Calculated properties

Ag₄SrSb₂ [#166] by DFT-PBE => density 7.56 g/cm³, energy above competing phases 12 meV/atom, cohesive energy 2.76 eV/atom, states at Fermi level 0.141 per eV per atom
AgMg₃ [#225] by DFT-r2SCAN => net moment 0.00 μB per atom
Li₂SbAsTe₄ [#166] by DFT-HSE06 => computed band gap 0.93 eV
beta-Sn [#141] by PET-OMAD-S (machine-learned potential) (remark: without LO-TO splitting) => top optical phonon 130 cm⁻¹ [observed: highest zone-centre phonon 125.1 cm⁻¹ (beta-Sn, body-centred tetragonal, 300 K, Raman scattering)]
vacancy-ordered double perovskite SnRb₂Cl₆ by HSE06@PBE => computed smallest direct gap 3.866 eV [observed: optical gap 4.42 eV (powder, diffuse reflectance)]
InGa2AlSe4 [P3m1] by rev-vdW-DF2 => computed band gap 0.76 eV
Na₃PSe₂S₂ [#42] by r2SCAN+rVV10 => energy above competing phases 0 meV/atom
FeSi-type OsSi [#198] by DFT-r2SCAN => bulk modulus 224 GPa